Calculated properties

Q: What does DD-RSH-CAM with spin-orbit coupling give for RbBa2Sr2Ca2H5S4 (I4/mmm)?
A: The theoretical energy by which the lowest direct gap exceeds the band gap with the DD-RSH-CAM functional is 0.27 eV.

Task: estimate the WC result for Al$_2$BP$_3$ (P3m1) (+1% [0001] uniaxial strain).
Answer: strain energy per atom 1.145 meV per atom and σ (uniaxial, tension positive) 2.096 GPa

Q: What does r2SCAN give for a neutral O-site vacancy (VO) in magnesium zirconium oxide (MgZrO$_3$) (R$\bar{3}$) (O-rich growth conditions)?
A: The energy of formation is 7.09 eV.

Q: What does PBEsol give for Ag2ScBSe4 (I-4)?
A: The elastic stiffness c13 is 61.97 GPa, the elastic stiffness c33 is 96.46 GPa, the elastic stiffness c44 is 8.37 GPa, the isotropic Poisson ratio (VRH) is 0.422, the isotropic aggregate V$_P$ is 3.903 km s⁻¹ and the isotropic aggregate V$_S$ is 1.431 km s⁻¹.

Task: estimate the HSE06+SOC result for In0.5Ga0.5As0.875Sb0.125/In0.625Al0.125Ga0.25As on AlP0.3125Sb0.6875(001).
Answer: ΔE$_c$ (In$_{0.625}$Al$_{0.125}$Ga$_{0.25}$As relative to In$_{0.5}$Ga$_{0.5}$As$_{0.875}$Sb$_{0.125}$) 0.068 eV, ΔE$_v$ (In$_{0.5}$Ga$_{0.5}$As$_{0.875}$Sb$_{0.125}$ relative to In$_{0.625}$Al$_{0.125}$Ga$_{0.25}$As) 0.205 eV, theoretical E$_g$(In$_{0.5}$Ga$_{0.5}$As$_{0.875}$Sb$_{0.125}$) 0.409 eV and theoretical E$_g$(In$_{0.625}$Al$_{0.125}$Ga$_{0.25}$As) 0.681 eV

Task: estimate the r2SCAN+rVV10 result for non-crystalline indium magnesium zinc gallium oxide (Mg/(In+Mg+Zn+Ga) = 0.3, Zn/(In+Mg+Zn+Ga) = 0.25, Ga/(In+Mg+Zn+Ga) = 0.11) (remark: a learned potential made the glass).
Answer: high-frequency dielectric constant 3.90 and static permittivity ε$_s$ 14.6

Q: What does r2SCAN give for the Ca-La-Mg-Zn compound CaLaMgZn (F$\bar{4}$3m)?
A: The Fermi-level density of states is 0.88 per eV per atom.

Task: estimate the WC result for Ba2H3Br (P-3m1).
Answer: average volume per atom 20.8 Å³/atom
In the lab, Ba2H3Br (P-3m1) shows a volume of 21.56 Å³/atom (diffraction).

Q: What does r2SCAN+U give for ZnVSiO$_5$ (P$\bar{1}$)?
A: The V$_{zz}$(Zn) is -7.01 ×10²¹ V/m², the η$_Q$(Zn) is 0.71, the absolute value of eQV_zz/h at the zinc nucleus is 20.7 MHz, the highest nuclear quadrupole resonance frequency of zinc is 5.74 MHz, the V$_{zz}$(Si) is 1.29 ×10²¹ V/m² and the η$_Q$(Si) is 0.69.

Q: What does r2SCAN+SOC give for ScSnSe3 (Cmc21) (remark: The undoped crystal's own electrons and holes change the coefficient by 10 μV/K or more up to 10²¹ per cm³ at 300 K, up to 10²¹ at 600 K and up to 10²¹ at 900 K, and the second set's often at heavier doping and lower temperature too. Those values, of which some even have their sign reversed, hang on the overlap, and on giving electrons and holes the same relaxation time. r2SCAN can close a real gap. HSE06 gives these bands no gap)?
A: The intrinsic electrical conductivity divided by the relaxation time at 300 K is 120 ×10¹⁸ per Ω m s, the intrinsic electrical conductivity divided by the relaxation time at 600 K is 120 ×10¹⁸ per Ω m s and the intrinsic electrical conductivity divided by the relaxation time at 900 K is 120 ×10¹⁸ per Ω m s.

Q: What does r2SCAN give for indium gallium rhodium oxide (In$_{12}$Ga$_4$Rh$_2$O$_{15}$) (Pmn2$_1$)?
A: The electron effective mass is 0.71 m_e.

Q: What does r2SCAN give for the Ca-Ni-Au-Ga compound Ca$_2$NiAu$_3$Ga$_4$ (P$\bar{4}$m2)?
A: The E$_{form}$ is -0.56 eV/atom.

Q: What does r2SCAN give for the Nb-Ni-Ru-Sn compound Nb$_2$NiRuSn$_2$ (I$\bar{4}$2d) (for T = 300 K)?
A: The κ$_L$ along a in a single 100 nm grain is 7.7 W/(m·K), the lattice thermal conductivity along the b axis within a single 100 nm grain is 7.7 W/(m·K) and the lattice thermal conductivity κ$_L$ of an individual 100 nm crystallite along the c axis is 6.8 W/(m·K).

Q: What does HSE06 give for A15 V3Ir (Pm-3n) (+1.5% shear strain between [001] and [110]) (remark: without LO-TO splitting)?
A: The ω$_{max}$(Γ) is 332 cm-1.

Task: estimate the r2SCAN result for BaLaMgNbO6 (F-43m).
Answer: E$_{form}$ -3.25 eV/atom

Task: estimate the r2SCAN+rVV10 shifted to the HSE06 gap result for potassium platinum selenide (K$_2$PtSe$_2$) (Immm).
Answer: refractive index along the a axis at 589 nm 2.98, n (E ∥ b, λ = 589 nm) 2.61 and refractive index at 589 nm for light polarized along c 2.08

Task: estimate the r2SCAN result for the Hf-Ni-Ga compound HfNi$_6$Ga (P4/mmm).
Answer: shear modulus μ 89.2 GPa, E 233 GPa, Poisson's ratio 0.31, mass per unit volume 10.6 g/cm³, hydrostatic bulk modulus 202 GPa and universal anisotropy index A^U 0.92

Q: What does r2SCAN give for the (20$\bar{1}$) surface plane of Y-Ni-Al compound Y$_4$Ni$_6$Al$_{23}$ (C2/m) (Al termination above YNi)?
A: The WF is 3.85 eV.

Task: estimate the r2SCAN result for the La-Zn-Ga compound LaZnGa$_6$ (P4/mmm).
Answer: E$_{form}$ -0.37 eV/atom

Q: What does r2SCAN+U give for lead manganese rhenium oxide (Pb$_2$MnReO$_6$) (C2/m)?
A: The average volume per atom is 13.0 Å³/atom.

Task: estimate the r2SCAN result for CrB-type HfPt.
Answer: L* value 76, colour parameter a* 2, b* 5 and C*$_{ab}$ 6

Task: estimate the HSE06+SOC result for n-type conduction in Sr2MgBiP (#36).
Answer: peak τ-scaled power factor σS²/τ at 300 K 3.7 ×10¹⁰ W/(m K² s), peak τ-scaled power factor σS²/τ at 600 K 12 ×10¹⁰ W/(m K² s) and peak τ-scaled power factor σS²/τ at 900 K 24 ×10¹⁰ W/(m K² s)

Task: estimate the r2SCAN+rVV10 result for Sr$_6$Ag$_2$NS (P2$_1$/c).
Answer: distance to the convex hull 88 meV per atom, E$_{coh}$ per atom 3.32 eV/atom and mass per unit volume 4.20 g/cm³

Task: estimate the r2SCAN+rVV10 result for monolayer tellurium dioxide stacked on monolayer tin disulfide.
Answer: interface binding energy 13.5 meV/Å^2, van der Waals gap 3.12 Å and potential step due to the interface dipole -0.0300 eV

Q: What does r2SCAN give for MgPdIn (Pnma)?
A: The volume-normalized absorption cross section of a small nanosphere in water (400–700 nm) is 19 μm²/μm³ and the volume-normalized absorption cross section of a small nanosphere in water (700–1350 nm) is 4.1 μm²/μm³.

Task: estimate the r2SCAN+rVV10 result for non-crystalline aluminum magnesium hafnium titanium oxide (Mg/(Al+Mg+Hf+Ti) = 0.29, Hf/(Al+Mg+Hf+Ti) = 0.25, Ti/(Al+Mg+Hf+Ti) = 0.1) (remark: a learned potential made the glass).
Answer: mass density ρ$_m$ 5.286 g/cm³, E 144.706 GPa, average cation coordination number 5.323, average nearest-neighbor bond length 1.984 Å and formation energy -3.325 eV/atom

Q: What does HSE06+SOC give for electrons in Hg2GeSe4 (I-4)?
A: The thermopower S with 1e+18 carriers/cm³ at 300 K is -222 μV/K, the thermopower S with 1e+19 carriers/cm³ at 300 K is -76 μV/K and the thermopower S with 1e+20 carriers/cm³ at 300 K is -22 μV/K.

Task: estimate the r2SCAN result for lutetium cobalt iridium boride (LuCoIr$_2$B$_2$) (Cmmm).
Answer: Lu 5d electron count per atom (filled states) 2.2, centroid of the occupied Lu 5d PDOS (E$_F$ = 0) -3.41 eV, Lu 4f electron count per atom (filled states) 14, centroid of the occupied Lu 4f PDOS (E$_F$ = 0) -4.73 eV, Co 3d electron count per atom (filled states) 7.9 and centroid of the occupied Co 3d PDOS (E$_F$ = 0) -2.03 eV

Q: What does r2SCAN+D4+SOC give for Al$_3$BN$_2$Sb$_2$ (Pm) (using the Ga$_3$BN$_2$Sb$_2$ cell parameters)?
A: The DOS near E$_F$ (about ±0.2 eV) is 0.228 states/eV per atom.

Q: What does the study of doping limits (r2SCAN, against HSE06's band edges) give for Tb2Ti2O7 (Fd-3m)?
A: The n-type doping limit (E$_{CBM}$ − E$_F$) is 0.61 eV and the E$_F$ − E$_V$ at the p-type doping limit is 1.55 eV.

Q: What does r2SCAN give for ordered Mg$_{0.25}$Cd$_{0.25}$Hg$_{0.5}$Se (I$\bar{4}$2m)?
A: The E$_{form}$ is -0.68 eV/atom.

Q: What does Stillinger-Weber (force field) give for Zn$_5$CdS$_2$Se$_4$ (P1)?
A: The lowest zone-centre optic mode frequency (negative when imaginary) is 82.81 cm-1.